| Compound | Space group | Case | Method | Remark | Result | expt. |
|---|---|---|---|---|---|---|
| ScInAl2N4 | R3m | - | RPBE | - | average electron effective mass 0.58 m_e | - |
| TiSi3Ru4 | Im-3m | - | PET-OMAD-S (machine-learned potential) | - | average volume per atom 12.6 Å^3/atom | - |
| Li2TiO3 | C2/c | - | GGA-PBE | - | ΔH_f -2.65 eV/atom | Li2TiO3 (A): formation enthalpy = -1670.7 kJ/mol (298 K) |
| fcc Au | - | - | r²SCAN | - | bulk modulus B 154 GPa | bulk modulus = 172 GPa |
| WC-type MoP | - | +4.5% biaxial strain in the (10-10) plane | r²SCAN | - | N(E) within ~0.2 eV of E_F 0.400 states/eV per atom; Fermi-surface average of v_F 6.033 10⁵ m/s; direction-averaged Drude plasma frequency 5.229 eV; direction-averaged ρλ 11.99 10⁻¹⁶ Ω m²; ΔE vs. the undeformed cell 80.38 meV/atom; mean in-plane stress (negative in compression) 18.69 GPa | - |
| CdCl2-type NiCl2 | - | - | HSE | - | calculated E_g (direct) 4.35 eV | band gap = 4.7 eV (single crystal, 100 K, photoconductivity) |
| Li4I3Cl | Pm-3m | - | PET-OMAD-S (machine-learned potential) | - | elastic Debye temperature θ_D 231.2 K | - |
| K2RuBr6 | I4/mmm | - | r²SCAN+rVV10 | - | average volume per atom 29.6 Å^3/atom | - |
| cubic pyrochlore Cd2Nb2O7 | - | - | HSE06@PBE | - | calculated min. direct gap 4.066 eV | - |
| Cu3InI6 | P31m | - | r²SCAN+rVV10 | - | net spin moment 0.00 μB/atom | - |
| infinite-layer CaCuO2 | - | - | rev-vdW-DF2 | - | ρ 4.80 g/cm³; energy relative to competing phases 17 meV/atom; density of states at the Fermi level 0.17 per eV per atom | - |
| TiPdSi | F-43m | on the lattice of HfPdSi | GGA-PBEsol | - | average nearest-neighbor distance 2.598 Å; avg. NN distance at the Ti site (4 neighbors) 2.598 Å | - |
| TiTa2VC4 | P4/mmm | - | GGA-PBEsol | without LO-TO splitting | highest Γ-point phonon frequency 686 cm-1 | - |
| ScTiBN | Cmcm | - | r²SCAN | - | shear modulus 173 GPa; modulus of elasticity 407 GPa | - |
| MgZn2O3 | I-4m2 | +3% uniaxial strain along [001] | PET-MAD-S 1.6 (machine-learned potential) | - | ΔE vs. the undeformed cell 1.893 meV/atom; stress along the uniaxial loading direction (positive for tension) 1.845 GPa | - |
| YSbTe | P4/nmm | - | r²SCAN+rVV10 | - | flat-surface solar absorptance 51 %; −ε′/ε″ (633 nm) 0.00; reflectivity R(λ = 633 nm) 37 % | - |